Measurements on NaSi3BO8 (P-1) find a = 7.839, b = 12.373, c = 6.807 Å (triclinic feldspar, B ordered in T1o, single crystal, 300 K, C-1 setting, single-crystal X-ray diffraction, on the paper's own axes). At the LAK level, NaSi3BO8 in P-1 shows a unit-cell parameter a of 6.809 Å, a unit-cell parameter b of 7.181 Å, a lattice parameter c of 7.423 Å, a unit-cell parameter α of 115.65 deg, a unit-cell angle β of 100.59 deg and a unit-cell parameter γ of 107.04 deg.

According to r2SCAN, SrMg3In9 in C2/m has an unscreened free-electron (Drude) plasma energy of 5.91 eV, a smallest principal Drude plasma energy ħω_p of 5.54 eV, an energy of the lowest plasmon mode of 11.05 eV, a LSPR quality factor −ε′/ε″ (λ = 633 nm) of 1.0, a solar absorptance α$_s$ (opaque) of 18 % and a visible transmittance T$_{vis}$ at a film thickness of 10 nm of 14 %.

At the PBEsol level, Li2SnF6 in P-31m (on the lattice of Li2PbF6) shows a static ε$_r$ of 8.

According to r²SCAN+rVV10, the (230) surface of AgHgCdInS4 in Pc has a surface energy per unit area of 0.5 J m-2.

At the r2SCAN level, Ag3 Au2 Ga1 in Pmm2, orthorhombic shows an enthalpy of formation of 0.0 eV atom⁻¹.

At the r²SCAN+rVV10 level, Rb4ZnSb2 in R-3m (remark: without LO-TO splitting) shows a highest Γ-point phonon frequency of 286 cm⁻¹.

At the r2SCAN level, a substitutionally disordered alloy of CuIn₀.₃₇₅B₀.₆₂₅Se₂ in #122 shows an avg. NN spacing (In–Se) of 2.57 Å and an avg. NN spacing (B–Se) of 2.12 Å.

At the r2SCAN level, Pt1 S4 Sc6 in Cmcm, orthorhombic shows a computed band-gap energy (incl. SOC) of 0.00 eV.

According to r²SCAN with HSE06's shift, amorphous Zn74Sn14W7In5 oxide (remark: a learned potential made the glass) has a refractive index at 633 nm of 2.076.

At the r²SCAN+U level, K9Co7O16 in P2 shows a modulus of rigidity (G) of 19 GPa and a Young's modulus of 50 GPa.

At the HSE06 + spin-orbit coupling level, Au1 I7 Pb2 in P-1, triclinic shows a 600 K conductivity-to-relaxation-time ratio (undoped) of 7e-05 ×10¹⁸ per Ω m s and a 900 K conductivity-to-relaxation-time ratio (undoped) of 0.0070 ×10¹⁸ per Ω m s.

At the r²SCAN+rVV10 level, Bi1 O1 Se1 Tl1 in P4/nmm, tetragonal shows an energy separation between the two highest valence bands of 0.00 eV.

According to HSE06, TlInP2S6 in P21 has a density of 3.510 g/cc, a ⟨d$_{NN}$⟩ of 2.184 Å, a unit-cell parameter a of 6.572 Å, a unit-cell parameter b of 9.694 Å, a lattice parameter c of 8.536 Å and an angle β between the conventional lattice vectors a and c of 93.97 deg.

At the r²SCAN, harmonic level, Co1 Cu1 Sc2 Sn2 in P3m1, trigonal shows an upper limit of the r2SCAN phonon spectrum of 247 cm⁻¹, a min. cell-doubling phonon freq. (r2SCAN, imaginary as negative) of 69 cm⁻¹, a high-to-low edge ratio of the lowest-lying vibrational band gap at the r2SCAN level (1 if no gap opens) of 1, a single-axis r.m.s. atomic displacement √⟨u²⟩ of Sn at T = 0 K (r2SCAN meta-GGA) of 0.0355 Å, a r2SCAN Sn-projected mean phonon frequency ⟨ω⟩ of 134 cm⁻¹ and a Sn-sublattice mean force constant at the r2SCAN level of 147 N/m.

According to r²SCAN+rVV10, Hf1 Nb1 Pt1 S6 in P3m1, trigonal (remark: without LO-TO splitting) has a highest Γ-point phonon frequency of 377 cm⁻¹.

At the HSE06 level, a random alloy of Sn0.738Zr0.262O2 in P42/mnm shows a computed energy band gap of 3.6 eV.

According to PET-OMat-S (machine-learned potential), Al6 Cu3 Ni1 in Amm2, orthorhombic has a mean atomic volume of 14 Å³ per atom.

At the r2SCAN level, Mo2 Pt6 Rh1 in C2/m, monoclinic shows an imaginary part of the interband dielectric function at 0.5 eV of 109, an imaginary part of the interband dielectric function at 0.75 eV of 79, an imaginary part of the interband dielectric function at 1 eV of 65, an imaginary part of the interband dielectric function at 1.25 eV of 61, an imaginary part of the interband dielectric function at 1.5 eV of 58 and an imaginary part of the interband dielectric function at 2 eV of 53.

According to PBEsol, Al1 Au1 S2 in I-42d, tetragonal has a hole effective mass (harmonic mean over directions) of 0.434 mₑ.

According to r²SCAN+rVV10, hafnium oxide (101) (tetragonal zirconia structure) covered by ruthenium aluminide (110) has an interface spacing of 1.53 Å.

At the r2SCAN level, Bi2 Ca1 O5 in Pbca, orthorhombic shows a Fröhlich coupling constant α for electrons of 1.80, a stabilisation energy of the electron polaron of 93 meV, a conduction-band polaron mass of 0.80 mₑ and an effective longitudinal optical phonon frequency of 50 meV.

According to r²SCAN+rVV10, FrK2TaPo4 in I-42m has an average Bader charge of Fr of 0.72 e, an average Bader charge of K of 0.80 e, an average Bader charge of Ta of 1.30 e and an average Bader charge of Po of -0.91 e.

According to LDA, Cd1 Mn1 S2 in Cm, monoclinic (under biaxial strain of +0.5% in the (100) plane) has a magnetic moment per atom of 0.0 Bohr magnetons per atom.

At the r2SCAN level, Ba4 Ga5 Mg5 Na5 Se20 Sr1 in I-4, tetragonal shows a computed energy band gap of 2.8 eV.